Calculated properties

Within r²SCAN, RbVF6 (R-3) (non-spin-polarized) is found to have a volume of 16.0 Å³ per atom.
MgZnO2 (P3m1) (+3% uniaxial strain along [0001]) was studied in HSE06@PBE, where its calculated band gap Eg equals 3.50 eV. Experiment gives MgZnO2 (alloy, P63mc) a band gap of 4.5 eV (film).